Cu's ionization energy is 745 kJ/mol. Tables give the ionization energy of Dy as 573 kJ/mol. Pt has an ionization energy of 864 kJ/mol. The element Lr has an ionization energy of 479 kJ/mol. Be has an ionization energy of 900 kJ/mol. The ionization energy of the Fr atom is 393 kJ/mol. The ionization energy of H is 1312 kJ/mol. The element Ra has an ionization energy of 509 kJ/mol. What is the ionization energy of Rb? It is 403 kJ/mol. The element Ce has an ionization energy of 534 kJ/mol.